DFT results

At the SCAN level, chalcopyrite zinc germanium arsenide shows a longitudinal speed of sound of 4.90 km/s, a transverse speed of sound of 2.86 km/s and a Debye temperature of 332 K. In experiments on it, the transverse speed of sound is 2.73 km/s and the Debye temperature is 263 K (from elastic constants).
At the r²SCAN+rVV10 level, amorphous 75SiO2–13.8B2O3–11.2Al2O3 (mol%) (remark: a learned potential made the glass; the cells have voids) shows a longitudinal speed of sound of 5.49 km/s and a transverse speed of sound of 3.25 km/s.
At the PBE+U level, chalcopyrite copper iron sulfide shows a longitudinal speed of sound of 4.83 km/s, a transverse speed of sound of 2.16 km/s and a Debye temperature of 268 K. Experiment gives it a longitudinal speed of sound of 4.72 km/s (tetragonal chalcopyrite, ceramic, 300 K, ultrasonic 5 MHz transducer), a transverse speed of sound of 2.536 km/s (tetragonal chalcopyrite, ceramic, 300 K, ultrasonic 5 MHz transducer) and a Debye temperature of 319 K (tetragonal chalcopyrite, ceramic, 300 K, from elastic constants, derived from ultrasonic sound velocities).
At the vdW-DF-cx level, silver (Ag) shows a longitudinal speed of sound of 3.90 km/s, a transverse speed of sound of 1.80 km/s and a Debye temperature of 232 K. In the lab, Ag (Fm-3m) shows a longitudinal speed of sound of 3.65 km/s (polycrystal, 295 K), a transverse speed of sound of 1610 m/s (298 K) and a Debye temperature of 212 K (from elastic constants).
According to vdW-DF3-opt2, half-Heusler titanium cobalt antimonide has a longitudinal speed of sound of 5.77 km/s, a transverse speed of sound of 3.19 km/s and a Debye temperature of 414 K. Measurements on it find a longitudinal speed of sound of 5.691 km/s (half-Heusler, ceramic), a transverse speed of sound of 3.23 km/s (half-Heusler, ceramic) and a Debye temperature of 416 K (polycrystal, from elastic constants, from speeds of sound).
At the AM05 level, aluminum arsenide (AlAs) shows a longitudinal speed of sound of 5.81 km/s, a transverse speed of sound of 3.31 km/s and a Debye temperature of 382 K. In the lab, it shows a longitudinal speed of sound of 5.7 km/s (approximate, derived from GaAs/AlAs superlattice line frequencies with elastic model, along growth axis, Raman folded acoustic phonons) and a Debye temperature of 417 K (cubic, 300 K).
At the rVV10 level, B1 sodium fluoride shows a longitudinal speed of sound of 5.88 km/s, a transverse speed of sound of 3.46 km/s and a Debye temperature of 489 K. In experiments on it, the longitudinal speed of sound is 5.666 km/s (isotropic speed), the transverse speed of sound is 3.34 km/s (rock salt, polycrystal) and the Debye temperature is 492 K (NaCl structure, 298 K, from elastic constants).
At the LDA level, skutterudite EuOs4Sb12 shows a longitudinal speed of sound of 4.30 km/s, a transverse speed of sound of 2.28 km/s and a Debye temperature of 263 K. In experiments on it, the Debye temperature is 304 K (filled skutterudite, single crystal, calorimetric, fitted together with an Einstein mode).
At the GGA-PBE level, LiCa3OsO6 (#167) shows a longitudinal speed of sound of 5.84 km/s, a transverse speed of sound of 3.28 km/s and a Debye temperature of 468 K.